scheelite-type CaMoO4: calculated and measured properties

### Poisson's ratio
| source | value | notes |
|---|---|---|
| BEEF-vdW | 0.286 | calculated |
| rev-vdW-DF2 | 0.295 | calculated |
| optB88-vdW | 0.296 | calculated |
| DFT-r2SCAN | 0.291 | calculated |
| DFT-PBEsol | 0.306 | calculated |
| DFT-HSE06 | 0.29 | calculated |
| RPBE | 0.302 | calculated |
| PBE0 | 0.29 | calculated |
| r2SCAN+D3 | 0.293 | calculated |
| optB86b-vdW | 0.297 | calculated |
| SCAN | 0.306 | calculated |
| DFT-PBE | 0.298 | calculated |
| DFT (LDA) | 0.323 | calculated |
| PET-MAD-S 1.6 (machine-learned potential) | 0.298 | calculated |
| experiment | 0.286 | tetragonal, single crystal, 298 K, Hill average of single-crystal constants, adiabatic, ultrasonic pulse |
| experiment | 0.29 | - |
| experiment | 0.291 | 293 K, Hill average from single-crystal elastic constants |

### Transverse speed of sound
| source | value | notes |
|---|---|---|
| rVV10 | 3.071 km/s | calculated |
| PET-OMat-S (machine-learned potential) | 2.784 km/s | calculated |
| PET-MAD-S 1.6 (machine-learned potential) | 3.035 km/s | calculated |
| DFT-PBEsol | 2.905 km/s | calculated |
| vdW-DF3-opt1 | 3.005 km/s | calculated |
| DFT-r2SCAN | 3.111 km/s | calculated |
| vdW-DF-cx | 3.017 km/s | calculated |
| PET-OMAD-S (machine-learned potential) | 2.847 km/s | calculated |
| experiment | 3.066 km/s | tetragonal, single crystal, 298 K, Hill average of single-crystal constants, adiabatic, ultrasonic pulse |
| experiment | 3.06 km/s | 293 K, Hill average from single-crystal elastic constants |

### C13
| source | value | notes |
|---|---|---|
| DFT (LDA) | 55.6 GPa | calculated |
| r2SCAN+rVV10 | 52.4 GPa | calculated |
| r2SCAN0 | 50.7 GPa | calculated |
| DFT-r2SCAN | 50 GPa | calculated |
| optB88-vdW | 50.2 GPa | calculated |
| PBE0 | 47.3 GPa | calculated |
| MS2 | 48.8 GPa | calculated |
| r2SCAN+D4 | 51.1 GPa | calculated |
| DFT-PBEsol | 49.21 GPa | calculated |
| DFT-HSE06 | 47.2 GPa | calculated |
| DFT-PBE | 46 GPa | calculated |
| PBE+U | 45.8 GPa | calculated |
| PET-OMAD-S (machine-learned potential) | 49.28 GPa | calculated |
| r2SCANh | 50.4 GPa | calculated |
| experiment | 44.8 GPa | single crystal, 293 K |
| experiment | 47 GPa | powellite, single crystal, 298 K |
| experiment | 44.6 GPa | single crystal |

### Entropy at 300 K
| source | value | notes |
|---|---|---|
| PET-OMAD-S (machine-learned potential) | 124.9 J/(K mol CaMoO4) | calculated |
| DFT-r2SCAN | 118.6 J/(K mol CaMoO4) | calculated |
| DFT-PBEsol | 123.1 J/(K mol CaMoO4) | calculated |
| experiment | 122 J/(mol K) | standard entropy, 298.15 K, low-temperature calorimetry |
| experiment | 121.7 J/(mol K) | standard entropy, 298.15 K, low-temperature heat capacity |
| experiment | 29.3 cal/(mol K) | standard entropy, 298 K |

### Band gap
| source | value | notes |
|---|---|---|
| DFT (LDA) | 3.33 eV | calculated |
| revPBE+D3 | 3.40 eV | calculated |
| TASK | 4.13 eV | calculated |
| GW (G0W0@r2SCAN) | 5.53 eV | calculated |
| GW (G0W0@PBE) | 5.36 eV | calculated |
| GW (G0W0@HSE06) | 5.87 eV | calculated |
| TPSSh | 4.37 eV | calculated |
| PBE0 | 5.84 eV | calculated |
| DFT-HSE06 | 4.88 eV | calculated |
| G0W0 with spin-orbit coupling | 5.67 eV | calculated |
| r2SCAN0, on the r2SCAN structure | 5.94 eV | calculated |
| DFT-PBE | 3.38 eV | calculated |
| DFT-PBEsol | 3.36 eV | calculated |
| mBJ | 4.29 eV | calculated |
| experiment | 4.5 eV | tetragonal scheelite, single crystal, optical absorption |

### Grüneisen parameter at 300 K
| source | value | notes |
|---|---|---|
| DFT-PBEsol | 1.246 | calculated |
| DFT-r2SCAN | 1.241 | calculated |
| PET-OMAD-S (machine-learned potential) | 1.413 | calculated |
| experiment | 0.884 | 293 K, Hill average from single-crystal elastic constants |